Simulation summary

Formula  Symmetry  Case  Functional  Volume [Å³/atom]  observed
TaRh  Pmma  -  DFT (r2SCAN)  16  -
MoO(SO₄)  P1̄  -  r2SCAN+U  13  -
Pd₅AgSe  P4/mmm  -  r2SCAN+rVV10  16  -
ZrVBr₆  P3̄1m  -  r2SCAN+U+rVV10  30  -
Hg3Zn3Se4Te2  Cm  -  r2SCAN+D3(BJ)  27  -
PrOs₄B₄  P4₂/n  -  DFT (r2SCAN)  13  -
Au3Ag  I4/mmm  -  PET-OMAD-S (machine-learned potential)  17  -
TiFeNi₆  P4/mmm  -  DFT (r2SCAN)  11  -
BaNiPb2  Cmcm  -  hybrid DFT (HSE06)  28  -
Ca₃Zr₄As₃  I4/mmm  -  DFT (r2SCAN)  23  -
La4AsPBr4  C2/m  -  BEEF-vdW  34  -
LuMoO₃  Pnma  -  DFT (r2SCAN)  12  -
MnCo₄Ge₆  I4̄2m  -  DFT (PBEsol)  14  -
Pb₃SnTe₄  R3̄m  -  r2SCAN+rVV10  34  -
SrMg₃SiN₄  I4₁/a  -  r2SCANh  12  volume 12.40 Å³/atom (293 K, diffraction)
W₅Mn  Cmmm  -  SevenNet-l3i5 (machine-learned potential)  15  -
Au₂SnSb  Pmmm  -  DFT (r2SCAN)  23  -
Na₂Mg₂C₁₂O₁₂·2H₂O  P2₁/c  -  DFT (r2SCAN)  11  -
Y₃SbTe₂  P3̄m1  -  DFT (PBEsol)  28  -
Ni2RhSb  I-4m2  -  DFT (r2SCAN)  14  -
CaYAl₃O₇  P2₁  -  DFT (r2SCAN)  12  -
CdGaSbSe  R3m  -  DFT (PBEsol)  28  -
MoNiPt₁₄  P4/mmm  -  DFT (r2SCAN)  15  -
ScIrGa  Pnma  -  DFT (r2SCAN)  17  -
potassium superoxide  P2₁/c  -  DFT (r2SCAN)  17  KO2 (I4/mmm): volume 18.16 Å³/atom (diffraction)
CaAuBi  P6₃/mmc  -  DFT (r2SCAN)  27  CaAuBi (F-43m): volume 26.80 Å³/atom (diffraction)
niobium diarsenide  C2/m  (001) biaxial strain, ε = +1%  DFT (r2SCAN)  18  unstrained NbAs2 (C2/m): volume 18.01 Å³/atom (295 K, diffraction)
Na₄EuGe₂S₆  C2  -  DFT (r2SCAN)  23  -
calcium carbonate-IIIb  -  -  MACE-MPA-0 (machine-learned potential)  13  CaCO3 (R-3c): volume 12.25 Å³/atom (297 K, diffraction)
W₄CuAl₃  P3m1  -  DFT (r2SCAN)  15  -
Sc₂Fe₁₇C₂  C2/m  -  DFT (r2SCAN)  12  -
BeNb3O6  Cmc21  -  DFT (r2SCAN)  11  -